Simulation summary

YbBi<sub>2</sub>O<sub>4</sub>Cl (No. 123) | r2SCAN | net magnetization: 0.00 Bohr magnetons per atom; vs measured: saturation moment per atom 0.225 μB (tetragonal P4/mmm, powder, in a saturating field, 0.4 K, isothermal magnetization up to 70 kOe)
Fe2MnGa (F-43m) | r2SCAN | net magnetization: 2.05 Bohr magnetons per atom
RbCa<sub>2</sub>PuCl<sub>8</sub> (No. 10) | r2SCAN+U | net magnetization: 0.42 Bohr magnetons per atom
VPd<sub>5</sub>(010) slab (No. 65), slab thickness = 22.8 Å | r2SCAN | net magnetization: 0.22 Bohr magnetons per atom
ScMn<sub>2</sub>Ga<sub>5</sub> (No. 139) | r2SCAN | net magnetization: 0.00 Bohr magnetons per atom
Li<sub>2</sub>Ni<sub>12</sub>P<sub>7</sub> (No. 174) | r2SCAN | net magnetization: 0.00 Bohr magnetons per atom
Cs<sub>2</sub>Hg<sub>2</sub>CdGeTe<sub>6</sub> (No. 15) | r2SCAN+rVV10 | net magnetization: 0.00 Bohr magnetons per atom
MgTaAl<sub>2</sub> (No. 123) | r2SCAN | net magnetization: 0.00 Bohr magnetons per atom
Mn<sub>3</sub>Co<sub>4</sub>Al (No. 139) | r2SCAN | net magnetization: 1.50 Bohr magnetons per atom
LaCrS<sub>3</sub> (No. 62) | r2SCAN | net magnetization: 0.00 Bohr magnetons per atom
YNi4Rh (F-43m) | r2SCAN | net magnetization: 0.46 Bohr magnetons per atom
Ca<sub>4</sub>Mn<sub>3</sub>O<sub>10</sub> (No. 61) | r2SCAN+U | net magnetization: 0.00 Bohr magnetons per atom
Zr<sub>2</sub>Mn<sub>3</sub>Ru (No. 194) | r2SCAN | net magnetization: 0.00 Bohr magnetons per atom
Dy<sub>2</sub>Ni<sub>2</sub>Sn (No. 127) | r2SCAN (remark: 4f moments left out) | net magnetization: 0.00 Bohr magnetons per atom
Mo<sub>2</sub>(BO<sub>3</sub>)F<sub>3</sub> (No. 155) | r2SCAN | net magnetization: 0.00 Bohr magnetons per atom
1T-Gd<sub>2</sub>CCl<sub>2</sub> | r2SCAN+rVV10 (remark: the magnetic order is undecided) | net magnetization: 0.00 Bohr magnetons per atom
Ba<sub>3</sub>(AsO<sub>4</sub>)<sub>2</sub> (barium arsenate) (No. 166) | r2SCANh | net magnetization: 0.00 Bohr magnetons per atom
ZrAu3 (Pmmn) | r2SCAN+rVV10 | net magnetization: 0.00 Bohr magnetons per atom
LaNdSe<sub>3</sub> (No. 62) | r2SCAN+rVV10 (remark: 4f moments left out) | net magnetization: 0.00 Bohr magnetons per atom
Ba3Fe2TiO9 (P63mc) | r2SCAN+U | net magnetization: 0.00 Bohr magnetons per atom
Ti5Co4Ag (P4/mmm) | r2SCAN (remark: doubtful) | net magnetization: 0.46 Bohr magnetons per atom
MgFe<sub>2</sub>PaO<sub>6</sub> (No. 146) | r2SCAN+U | net magnetization: 0.10 Bohr magnetons per atom
MgVO(PO<sub>4</sub>) (No. 2) | r2SCAN+U | net magnetization: 0.25 Bohr magnetons per atom
Ti<sub>2</sub>Ge<sub>2</sub>O<sub>5</sub> (No. 4) | r2SCAN+U (remark: the magnetic order is undecided) | net magnetization: 0.03 Bohr magnetons per atom
Fe<sub>7</sub>Ge<sub>4</sub> (No. 63) | r2SCAN (remark: the magnetic order is undecided) | net magnetization: 1.14 Bohr magnetons per atom
BaSrCeBiO<sub>6</sub> (No. 2) | r2SCAN+rVV10 | net magnetization: 0.00 Bohr magnetons per atom
Sm<sub>2</sub>PbTe (No. 141) | r2SCAN+rVV10 (remark: 4f moments left out) | net magnetization: 0.00 Bohr magnetons per atom
NpPt (Cmcm) | optB88-vdW+SOC | net magnetization: 1.70 Bohr magnetons per atom
CoIr<sub>2</sub>Ge<sub>4</sub> (No. 12) | optPBE-vdW | net magnetization: 0.06 Bohr magnetons per atom
MgCrTeO<sub>6</sub> (No. 149) | HSE06 | net magnetization: 0.22 Bohr magnetons per atom
CuRuTaO<sub>6</sub> (No. 102) | r2SCAN | net magnetization: 0.00 Bohr magnetons per atom
PbMoF<sub>6</sub> (No. 149), -1.5% [0001] uniaxial strain | PBEsol | net magnetization: 0.25 Bohr magnetons per atom